Compound  Symmetry  System  Method  Remark  Result  experiment
Mg2Sn3  Imma, orthorhombic  -  r2SCAN meta-GGA  -  mean Bader charge (Mg) 1.52 e; mean Bader charge (Sn) -1.02 e  -
Ba2LaSbO6  R-3  -  r²SCAN shifted to the HSE06 gap  -  onset of direct absorption at 1 per μm 6.26 eV; calculated onset above band gap 0.40 eV; onset of direct absorption at 10 per μm 6.55 eV; direct absorption at 589 nm 0.00 per μm; efficiency of an ideal solar cell 0.5 μm thick by direct absorption 0.0 %  -
ordered In0.75Al0.25P  I-42m, tetragonal  -  r2SCAN meta-GGA  -  calculated band gap 1.7 eV  In0.75Al0.25P (alloy, P63mc): band gap = 2.05 eV (nanostructure, 300 K, cathodoluminescence)
manganese telluride (MnTe)  F-43m, cubic  -  r²SCAN+rVV10  -  calculated least direct gap 1.95 eV; calculated band gap with spin-orbit coupling 1.80 eV  MnTe (zincblende, F-43m): band gap = 3.2 eV (film, s-p bandgap, MBE epilayer, optical reflectance), band gap = 3.2 eV (film, metastable, MBE-grown)
Ga4TiO8  C2/m  (20-1) surface, ending in O over Ga, from the bulk band edges  HSE06 hybrid DFT  -  surface ionization energy 9.9 eV  -
HfSSe  P3m1, trigonal  -  r²SCAN+D3(BJ)  -  lowest optical phonon at the zone centre (negative if imaginary) 11.14 cm⁻¹  -
MoIrPt2  Pmm2, orthorhombic  -  r2SCAN meta-GGA  -  electrons per atom (filled shells, Mo 4d) 5.1; band centre from the Fermi level (filled shells, Mo 4d) -3.20 eV; electrons per atom (filled shells, Ir 5d) 7.9; band centre from the Fermi level (filled shells, Ir 5d) -3.43 eV; electrons per atom (filled shells, Pt 5d) 8.9; band centre from the Fermi level (filled shells, Pt 5d) -3.89 eV  -
Mn2FeMoO6  P1  -  r²SCAN+U  -  elastic constant (C45) -2.6 GPa; elastic constant (C46) -4.8 GPa; elastic constant (C56) -10.9 GPa  -
ordered PdIn0.25Al0.75  R3, rhombohedral  -  r2SCAN meta-GGA  -  mean Bader charge (Pd) -1.43 e; mean Bader charge (In) 0.56 e; mean Bader charge (Al) 1.72 e  -
argutite (germanium dioxide)  -  vacant Ge site complexed with F at the O position  r2SCAN meta-GGA  F_O–v_Ge(+1) can rearrange into a lower defect; the host may rearrange around F_O–v_Ge(+1); F_O–v_Ge can rearrange into a lower defect; v_Ge(0) can rearrange into a lower defect; the host may rearrange around v_Ge(0); v_Ge can rearrange into a lower defect  binding energy (positive if they attract) (F_O(+1) + v_Ge(0) → F_O–v_Ge(+1)) 1.13 eV  -
RbNd2CuSeS3  Cmcm  -  r²SCAN+rVV10  4f levels left out  calculated least direct gap 0.98 eV  -
C13H13AgN4O3S(-111) surface  P-1, triclinic  outermost layer H (out of C2H), subsurface O (out of OH), a half-occupied layer of C2H2, H (out of OH), 2 C (out of C2H) and H, from the bulk band edges  HSE06 hybrid DFT  -  surface ionization energy 6.0 eV  -
Tl2BaNb2O7  C2/m, monoclinic  -  r²SCAN+rVV10  -  volume 15 Å³/atom  -
Y6PtCu2  Immm, orthorhombic  -  r2SCAN meta-GGA  -  unscreened plasma energy of free electrons 1.84 eV; least unscreened plasma energy over polarisations 1.61 eV; lowest plasmon 12.22 eV; plasmonic quality −ε1/ε2 at 633 nm 0.19; sunlight absorbed by an opaque piece 42 %; daylight through a 10 nm film 25 %  -
BaSc2S4  Cmcm, orthorhombic  600 K  r2SCAN meta-GGA  -  lattice thermal conductivity (a) 1.9 W/(m K); lattice thermal conductivity (b) 1.1 W/(m K); lattice thermal conductivity (c) 1.6 W/(m K)  -
Al6Ge5  R-3c  -  r²SCAN shifted to the HSE06 gap  -  refractive index at long wavelengths 5.05; electronic permittivity 25.5; refractive index at 589 nm 6.61; birefringence at long wavelengths 0.331; birefringence at 589 nm 0.225; onset of direct absorption at 1 per μm 1.30 eV  -
La2CuIn8  P4/mmm, tetragonal  -  r2SCAN meta-GGA  -  nearest neighbours (Cu–In) 2.80 Å; nearest neighbours (In–In) 2.94 Å; nearest neighbours (La–In) 3.33 Å  -
B6Sb  R-3m, rhombohedral  -  r2SCAN meta-GGA  -  bulk over shear modulus 1.15; longitudinal sound speed 9.20 km/s; transverse sound speed 5.84 km/s; mean sound speed 6.42 km/s; Debye temperature 878 K; minimum lattice thermal conductivity 2.4 W/(m K)  -
Co2Pd3Zn4  I4/mmm, tetragonal  -  r2SCAN meta-GGA  the magnetic order is undecided  largest atomic moment 1.92 μB; magnetisation 0.35 T; size of the spin polarisation at Fermi level 27 %; lead of parallel spins over the best other order -0.2 meV per magnetic atom  -
Sc2RuAl(102) surface  P4/mmm, tetragonal  -  r2SCAN meta-GGA  -  work function 3.7 eV  -
Pd12Pt3Ag  P4/mmm  -  r2SCAN meta-GGA  -  volume 15 Å³/atom  -
cesium tetrachloropalladate(II) (Cs2PdCl4)  P4/mmm, tetragonal  -  r²SCAN+rVV10  -  gap slope with pressure -34.1 meV/GPa; calculated gap slope with log volume 0.44 eV; calculated least direct gap slope with log volume 0.44 eV; hydrostatic bulk modulus 12.8 GPa  -
Sc2PtGa  P4/mmm, tetragonal  -  r2SCAN meta-GGA  -  calculated band gap 0.0 eV  -
Cu5Zn3  Cmmm, orthorhombic  -  r2SCAN meta-GGA  -  electrons per atom (filled shells, Cu 3d) 9.8; band centre from the Fermi level (filled shells, Cu 3d) -3.30 eV; electrons per atom (filled shells, Zn 3d) 10; band centre from the Fermi level (filled shells, Zn 3d) -7.79 eV  -